Calculated properties

Q: What does GGA-PBEsol give for AgGaSe2O8 [#12]?
A: The theoretical lowest direct band-gap energy E_dir is 1.090 eV.

Q: What does DFT-LDA give for Ca4MgTe5 [Immm] (+2% biaxial strain in the (001) plane, other dimensions held)?
A: The theoretical lowest direct band-gap energy E_dir is 1.635 eV.

Q: What does r²SCAN give for LiAgTe [#216]?
A: The theoretical lowest direct band-gap energy E_dir is 0.778 eV.

Experimentally, unstrained ZnP2 (P41212) has a smallest direct gap of 2.46 eV (optical spectra).
Q: What does SCAN give for ZnP2 [#98] (using the CdP2 cell parameters)?
A: The theoretical lowest direct band-gap energy E_dir is 1.450 eV.

Q: What does HSE give for Fr2KYI6 [Fm-3m]?
A: The theoretical lowest direct band-gap energy E_dir is 4.339 eV.

When unstrained La2Sn2O7 (cubic, Fd-3m) is measured, the optical gap is 3.93 eV (hydrothermal powder, 13 nm crystallites, from absorption edge, UV-vis diffuse reflectance).
Task: estimate the PBE0 result for La2Sn2O7 [#227] (+0.75% shear deformation between [001] and [110]).
Answer: theoretical lowest direct band-gap energy E_dir 5.194 eV

Q: What does GW (G₀W₀@PBE) give for half-Heusler TiPtGe ((001) biaxial strain, ε = +0.8%)?
A: The theoretical lowest direct band-gap energy E_dir is 2.135 eV.

Q: What does HSE give for Sr4HfGe3O12 [#2]?
A: The theoretical lowest direct band-gap energy E_dir is 4.029 eV.